DFT results

## C6H6Cl2CuN4 [#4]
HSE06 results
theoretical lowest direct bandgap: 2.88 eV

## NiPt3Te4 [Fmmm]
HSE06 results
theoretical energy gap: 0.0 eV

## Re7B3 [P63mc]
r2SCAN results
average Bader volume of Re: 13.9 Å3
average Bader volume of B: 7.4 Å3

## Zn3BeTe4 [#215], conduction electrons
HSE06 + SOC results
Seebeck coefficient at 600 K and a carrier concentration of 1e+18 cm⁻³: -609 μV K⁻¹
Seebeck coefficient at 600 K and a carrier concentration of 1e+19 cm⁻³: -413 μV K⁻¹
Seebeck coefficient at 600 K and a carrier concentration of 1e+20 cm⁻³: -232 μV K⁻¹
Seebeck coefficient at 600 K and a carrier concentration of 1e+21 cm⁻³: -103 μV K⁻¹

## AuZr4N3 [#194]
r2SCAN results
absorption cross section per unit volume of a small sphere in water from 400 to 700 nm: 29 μm²/μm³
absorption cross section per unit volume of a small sphere in water from 700 to 1350 nm: 3.8 μm²/μm³

## HoAl3(BO3)4 [R32], Si on Al's site
r2SCAN with HSE06 band edges results
remark: 4f levels left out
charge-state transition level (1+/0) referenced to the VBM: 6.31 eV
charge-state transition level (1+/0) under the CBM: 1.22 eV
charge-state transition level (0/1-) referenced to the VBM: 6.61 eV
charge-state transition level (0/1-) under the CBM: 0.91 eV

## K3NpSn2Se6 [C2/m]
r2SCAN+rVV10 results
density of states at the Fermi level: 0.32 per eV per atom

## ordered Hg0.5Zn0.5Te [#31]
r2SCAN+rVV10 and r2SCAN results
single-crystal elastic constant C44: 25.4 GPa
single-crystal elastic constant C55: 25.9 GPa
single-crystal elastic constant C66: 10.8 GPa

## tetragonal InTe [I4/mcm]
HSE06 results
theoretical lowest direct bandgap: 0.20 eV
theoretical E_gap with SO coupling: 0.15 eV
theoretical minimum direct band gap with spin-orbit coupling: 0.19 eV
measured: band gap 0.4 eV (tetragonal TlSe-type, 77 K, scanning tunnelling spectroscopy)

## La6Ir3Te [P21/m]
r2SCAN results
Vzz(Te): 4.98 ×10²¹ V/m²
asymmetry parameter of the electric field gradient at Te: 0.55

## YHCl2 [#194], +0.5% uniaxial strain along [1-100]
GLLB-SC results
directional harmonic mean hole mass ⟨1/mh*⟩⁻¹: 2.975 m₀

## Fe3Zn4 [#176]
r2SCAN results
net spin moment: 1.1 μB/atom